Simulation summary

- β-K$_{2}$CO$_{3}$ in C2/c, monoclinic: HSE06 calculated electronic band gap 5.52 eV
- Y3Sc3InN7 in R3m, +3% uniaxial strain along [0001], other dimensions held: PBE calculated electronic band gap 0.37 eV
- Br3 K2 Rb1 in I4/mmm: HSE06 calculated electronic band gap 5.61 eV
- CsInO$_{2}$ in Pna2$_{1}$, orthorhombic: DD-r2SCANH with spin-orbit coupling calculated electronic band gap 4.76 eV
- LiV(PO4)F2 in P-1: r2SCAN+U calculated electronic band gap 1.01 eV
- Ti$_{2}$CN in P4/mmm, tetragonal, +0.8% uniaxial strain along [100]: PBE calculated electronic band gap 0.00 eV
- Hf$_{2}$OsB$_{2}$ in P4/mbm, tetragonal, no spin: PBE calculated electronic band gap 0.00 eV
- Ca$_{4}$Se$_{3}$Cl$_{2}$ in C2/m, monoclinic: DD-r2SCANH with spin-orbit coupling calculated electronic band gap 4.58 eV
- Li$_{2}$BeH$_{4}$ in I$\bar{4}$, tetragonal: HSE06 calculated electronic band gap 5.62 eV
- K$_{3}$ZnH$_{5}$ in I4/mcm, tetragonal: HSE06 calculated electronic band gap 4.79 eV
- NH4SiBr3 in R3m: HSE06 calculated electronic band gap 1.54 eV
- zinc-blende CdTe in F-43m: PBEsol+SOC calculated electronic band gap 0.36 eV [experimental value: band gap = 1.47 eV (300 K)]
- ordered Ba$_{0.75}$Ca$_{0.25}$TiO$_{3}$ in I4mm, tetragonal: r2SCAN calculated electronic band gap 2.37 eV
- double perovskite Sr$_{2}$InSbO$_{6}$: PBE calculated electronic band gap 1.77 eV [experimental value: optical gap = 4.0 eV (roughly, leaving aside a weak absorption at lower energies, at room temperature, by diffuse reflectance, on a powder)]
- TiGeO$_{4}$ in Cmmm, orthorhombic, +1.6% biaxial strain in the (001) plane, other dimensions held: optB88-vdW calculated electronic band gap 1.13 eV
- shandite Rh$_{3}$Sn$_{2}$S$_{2}$: r2SCAN calculated electronic band gap 0.00 eV
- Mn$_{3}$SnN in R$\bar{3}$m, rhombohedral, at 12 GPa: PBE calculated electronic band gap 0.00 eV
- ScOF in Pbcm: HSE06 calculated electronic band gap 6.30 eV
- FeTa$_{2}$O$_{6}$ in R3, rhombohedral: PBE calculated electronic band gap 0.50 eV
- Rb$_{2}$Te$_{5}$ in Cmcm, orthorhombic: HSE06 calculated electronic band gap 0.66 eV
- CaF$_{2}$ in Fm$\bar{3}$m, cubic, -3% biaxial strain in the (001) plane: HSE06 calculated electronic band gap 9.60 eV [experimental value: unstrained CaF2 (fluorite, Fm-3m): band gap = 12.0 eV]
- C in Fd$\bar{3}$m, cubic, +1.6% biaxial strain in the (001) plane: PBEsol calculated electronic band gap 3.46 eV [experimental value: unstrained C (diamond, Fd-3m): band gap = 5.47 eV (300 K)]
- titanite-type CaAlTaO$_{5}$: HSE06 calculated electronic band gap 5.58 eV
- CoVS$_{2}$ in P3m1, trigonal: r2SCAN calculated electronic band gap 0.10 eV